tetragonal ClEuF in No. 129 (at T = 600 K) was studied in DFT (r2SCAN), where its lattice thermal conductivity (a) equals 1.7 W/(m K), its lattice thermal conductivity (b) equals 1.7 W/(m K) and its lattice thermal conductivity (c) equals 0.99 W/(m K). tetragonal BLiO2 (at T = 300 K) was studied in DFT (r2SCAN), where its lattice thermal conductivity equals 36 W/(m K), its isotopically pure lattice thermal conductivity equals 37 W/(m K), its lattice thermal conductivity in 100 nm grains equals 20 W/(m K), its lattice thermal diffusivity equals 11 mm²/s, its isochoric heat capacity equals 3.11 MJ/(m³ K) and its heat capacity weighted anharmonic linewidth percent of frequency equals 0.78. Within r2SCAN+U, TbCoO3 in Pnma (at 300 K) is found to have a lattice thermal conductivity (a) of 9.5 W/(m K), a lattice thermal conductivity (b) of 10 W/(m K) and a lattice thermal conductivity (c) of 10 W/(m K). HfS2 in Fd-3m (at 600 K) was studied in DFT (r2SCAN), where its lattice thermal conductivity equals 2.4 W/(m K), its isotopically pure lattice thermal conductivity equals 2.4 W/(m K), its lattice thermal conductivity in 100 nm grains equals 1.6 W/(m K), its lattice thermal diffusivity equals 1.4 mm²/s, its isochoric heat capacity equals 1.74 MJ/(m³ K) and its heat capacity weighted anharmonic linewidth percent of frequency equals 5.9. Within r2SCAN+U, rhombohedral Cr3FeO8Zn2 in No. 166 (at T = 300 K) is found to have a lattice thermal conductivity of 34 W/(m K), an isotopically pure lattice thermal conductivity of 34 W/(m K), a lattice thermal conductivity in 100 nm grains of 13 W/(m K), a lattice thermal diffusivity of 11 mm²/s, an isochoric heat capacity of 2.94 MJ/(m³ K) and a heat capacity weighted anharmonic linewidth percent of frequency of 0.78. orthorhombic SSeSi in No. 65 (at T = 600 K) was studied in r2SCAN+rVV10, where its lattice thermal conductivity equals 3.3 W/(m K), its isotopically pure lattice thermal conductivity equals 3.4 W/(m K), its lattice thermal conductivity in 100 nm grains equals 3.0 W/(m K), its lattice thermal diffusivity equals 2.1 mm²/s, its isochoric heat capacity equals 1.60 MJ/(m³ K) and its heat capacity weighted anharmonic linewidth percent of frequency equals 2.9. YBO3 in P-1 (at 300 K) was studied in DFT (r2SCAN), where its lattice thermal conductivity (a) equals 3.8 W/(m K), its lattice thermal conductivity (b) equals 4.0 W/(m K) and its lattice thermal conductivity (c) equals 3.5 W/(m K). KSmS2 in R-3m (at 300 K) was studied in r2SCAN+rVV10, where its lattice thermal conductivity (a) equals 5.6 W/(m K), its lattice thermal conductivity (b) equals 5.6 W/(m K) and its lattice thermal conductivity (c) equals 2.8 W/(m K). trigonal K2Mg2O7Si2 in No. 162 (at T = 600 K) was studied in DFT (r2SCAN), where its lattice thermal conductivity equals 3.7 W/(m K), its isotopically pure lattice thermal conductivity equals 3.8 W/(m K), its lattice thermal conductivity in 100 nm grains equals 3.3 W/(m K), its lattice thermal diffusivity equals 1.1 mm²/s, its isochoric heat capacity equals 3.28 MJ/(m³ K) and its heat capacity weighted anharmonic linewidth percent of frequency equals 3.4. NaLi2PO4 in Pnma (at 300 K) was studied in DFT (r2SCAN), where its lattice thermal conductivity (a) equals 3.3 W/(m K), its lattice thermal conductivity (b) equals 6.6 W/(m K) and its lattice thermal conductivity (c) equals 4.1 W/(m K). Within DFT (r2SCAN), tetragonal OSTh in No. 129 (at T = 600 K) is found to have a lattice thermal conductivity of 4.9 W/(m K), an isotopically pure lattice thermal conductivity of 4.9 W/(m K), a lattice thermal conductivity in 100 nm grains of 3.5 W/(m K), a lattice thermal diffusivity of 2.2 mm²/s, an isochoric heat capacity of 2.24 MJ/(m³ K) and a heat capacity weighted anharmonic linewidth percent of frequency of 3.0. orthorhombic Ga2NiO4 in No. 74 (at T = 600 K) was studied in r2SCAN+U, where its lattice thermal conductivity equals 15 W/(m K), its isotopically pure lattice thermal conductivity equals 15 W/(m K), its lattice thermal conductivity in 100 nm grains equals 8.1 W/(m K), its lattice thermal diffusivity equals 4.0 mm²/s, its isochoric heat capacity equals 3.79 MJ/(m³ K) and its heat capacity weighted anharmonic linewidth percent of frequency equals 2.4. trigonal CrSTe in No. 156 (at T = 600 K) was studied in r2SCAN+rVV10 (remark: metallic, and in good metals electrons carry most of the heat; the lattice part leaves out scattering by electrons, so may be too high), where its lattice thermal conductivity equals 2.3 W/(m K), its isotopically pure lattice thermal conductivity equals 2.3 W/(m K), its lattice thermal conductivity in 100 nm grains equals 1.9 W/(m K), its lattice thermal diffusivity equals 1.3 mm²/s, its isochoric heat capacity equals 1.84 MJ/(m³ K) and its heat capacity weighted anharmonic linewidth percent of frequency equals 4.4. Within DFT (r2SCAN), high-temperature clinoenstatite (MgSiO3) in C2/c (at 300 K) is found to have a lattice thermal conductivity of 8.4 W/(m K), an isotopically pure lattice thermal conductivity of 8.5 W/(m K), a lattice thermal conductivity in 100 nm grains of 5.7 W/(m K), a lattice thermal diffusivity of 3.4 mm²/s, an isochoric heat capacity of 2.49 MJ/(m³ K) and a heat capacity weighted anharmonic linewidth percent of frequency of 1.5. Experimentally, MgSiO3 (enstatite, Pbca) has a thermal conductivity of 4.34 W/(m K) (293 K). Within r2SCAN+rVV10, rhombohedral PrRbS2 in No. 166 (at T = 300 K) is found to have a lattice thermal conductivity (a) of 4.3 W/(m K), a lattice thermal conductivity (b) of 4.3 W/(m K) and a lattice thermal conductivity (c) of 2.5 W/(m K). rhombohedral BaMnO8S2 in No. 148 (at T = 300 K) was studied in r2SCAN+U, where its lattice thermal conductivity equals 2.1 W/(m K), its isotopically pure lattice thermal conductivity equals 2.1 W/(m K), its lattice thermal conductivity in 100 nm grains equals 1.7 W/(m K), its lattice thermal diffusivity equals 0.98 mm²/s, its isochoric heat capacity equals 2.11 MJ/(m³ K) and its heat capacity weighted anharmonic linewidth percent of frequency equals 3.1. Within DFT (r2SCAN), tetragonal N2PtSr2 in No. 139 (at T = 300 K) is found to have a lattice thermal conductivity (a) of 6.8 W/(m K), a lattice thermal conductivity (b) of 6.8 W/(m K) and a lattice thermal conductivity (c) of 9.6 W/(m K). Within r2SCAN+U, ScCr2VO6 in R3 (at 600 K) is found to have a lattice thermal conductivity (a) of 8.6 W/(m K), a lattice thermal conductivity (b) of 8.6 W/(m K) and a lattice thermal conductivity (c) of 8.5 W/(m K). Within DFT (r2SCAN), trigonal BiGaO6Se in No. 163 (at T = 300 K) is found to have a lattice thermal conductivity of 5.0 W/(m K), an isotopically pure lattice thermal conductivity of 5.0 W/(m K), a lattice thermal conductivity in 100 nm grains of 3.8 W/(m K), a lattice thermal diffusivity of 2.0 mm²/s, an isochoric heat capacity of 2.57 MJ/(m³ K) and a heat capacity weighted anharmonic linewidth percent of frequency of 1.8. Within DFT (r2SCAN), β-B4HgO7 (at T = 600 K) is found to have a lattice thermal conductivity of 4.5 W/(m K), an isotopically pure lattice thermal conductivity of 4.6 W/(m K), a lattice thermal conductivity in 100 nm grains of 4.2 W/(m K), a lattice thermal diffusivity of 1.1 mm²/s, an isochoric heat capacity of 4.06 MJ/(m³ K) and a heat capacity weighted anharmonic linewidth percent of frequency of 2.6. Within r2SCAN+rVV10, tetragonal Se2Sn in No. 122 (at T = 300 K) is found to have a lattice thermal conductivity of 1.4 W/(m K), an isotopically pure lattice thermal conductivity of 1.4 W/(m K), a lattice thermal conductivity in 100 nm grains of 1.1 W/(m K), a lattice thermal diffusivity of 1.0 mm²/s, an isochoric heat capacity of 1.30 MJ/(m³ K) and a heat capacity weighted anharmonic linewidth percent of frequency of 1.5. As measured, Se2Sn (P-3m1) has a thermal conductivity of 0.9 W/(m K) (single crystal, along c, 300 K, laser flash). Within DFT (r2SCAN), monoclinic B2Er2Na2O7 in No. 14 (at T = 300 K) is found to have a lattice thermal conductivity (a) of 1.2 W/(m K), a lattice thermal conductivity (b) of 1.8 W/(m K) and a lattice thermal conductivity (c) of 1.7 W/(m K). Ba2BiFeS5 in Pnma (at 600 K) was studied in r2SCAN+rVV10, where its lattice thermal conductivity equals 0.79 W/(m K), its isotopically pure lattice thermal conductivity equals 0.79 W/(m K), its lattice thermal conductivity in 100 nm grains equals 0.66 W/(m K), its lattice thermal diffusivity equals 0.51 mm²/s, its isochoric heat capacity equals 1.54 MJ/(m³ K) and its heat capacity weighted anharmonic linewidth percent of frequency equals 5.7. Within DFT (r2SCAN), monoclinic FLa3O8Si2 in No. 15 (at T = 600 K) is found to have a lattice thermal conductivity (a) of 1.3 W/(m K), a lattice thermal conductivity (b) of 1.4 W/(m K) and a lattice thermal conductivity (c) of 1.6 W/(m K). Within r2SCAN+U, orthorhombic Fe2O5Ti in No. 63 (at T = 600 K) is found to have a lattice thermal conductivity of 4.7 W/(m K), an isotopically pure lattice thermal conductivity of 4.7 W/(m K), a lattice thermal conductivity in 100 nm grains of 3.5 W/(m K), a lattice thermal diffusivity of 1.4 mm²/s, an isochoric heat capacity of 3.34 MJ/(m³ K) and a heat capacity weighted anharmonic linewidth percent of frequency of 7.0. Within DFT (r2SCAN), wolframite-type MgO4W (at T = 600 K) is found to have a lattice thermal conductivity of 3.8 W/(m K), an isotopically pure lattice thermal conductivity of 3.8 W/(m K), a lattice thermal conductivity in 100 nm grains of 3.2 W/(m K), a lattice thermal diffusivity of 1.1 mm²/s, an isochoric heat capacity of 3.44 MJ/(m³ K) and a heat capacity weighted anharmonic linewidth percent of frequency of 3.7. monoclinic CoF4K2 in No. 12 (at T = 300 K) was studied in r2SCAN+U, where its lattice thermal conductivity equals 2.0 W/(m K), its isotopically pure lattice thermal conductivity equals 2.0 W/(m K), its lattice thermal conductivity in 100 nm grains equals 1.7 W/(m K), its lattice thermal diffusivity equals 0.80 mm²/s, its isochoric heat capacity equals 2.44 MJ/(m³ K) and its heat capacity weighted anharmonic linewidth percent of frequency equals 7.2. Within DFT (r2SCAN), monoclinic BaCuP3Si2 in No. 11 (at T = 600 K) is found to have a lattice thermal conductivity (a) of 0.92 W/(m K), a lattice thermal conductivity (b) of 1.1 W/(m K) and a lattice thermal conductivity (c) of 0.63 W/(m K). Within DFT (r2SCAN), rhombohedral Al8C3N4 in No. 166 (at T = 600 K) (remark: metallic, and in good metals electrons carry most of the heat; the lattice part leaves out scattering by electrons, so may be too high) is found to have a lattice thermal conductivity (a) of 25 W/(m K), a lattice thermal conductivity (b) of 25 W/(m K) and a lattice thermal conductivity (c) of 15 W/(m K). Within DFT (r2SCAN), monoclinic O4SnTi in No. 8 (at T = 300 K) is found to have a lattice thermal conductivity (a) of 8.3 W/(m K), a lattice thermal conductivity (b) of 10 W/(m K) and a lattice thermal conductivity (c) of 7.3 W/(m K). Within r2SCAN+rVV10, BaCaMgAs2 in Cmc21 (at 600 K) is found to have a lattice thermal conductivity of 1.2 W/(m K), an isotopically pure lattice thermal conductivity of 1.2 W/(m K), a lattice thermal conductivity in 100 nm grains of 0.94 W/(m K), a lattice thermal diffusivity of 0.79 mm²/s, an isochoric heat capacity of 1.46 MJ/(m³ K) and a heat capacity weighted anharmonic linewidth percent of frequency of 3.3. hexagonal As2O6Sr in No. 193 (at T = 300 K) was studied in DFT (r2SCAN), where its lattice thermal conductivity equals 15 W/(m K), its isotopically pure lattice thermal conductivity equals 15 W/(m K), its lattice thermal conductivity in 100 nm grains equals 9.6 W/(m K), its lattice thermal diffusivity equals 6.5 mm²/s, its isochoric heat capacity equals 2.33 MJ/(m³ K) and its heat capacity weighted anharmonic linewidth percent of frequency equals 0.91.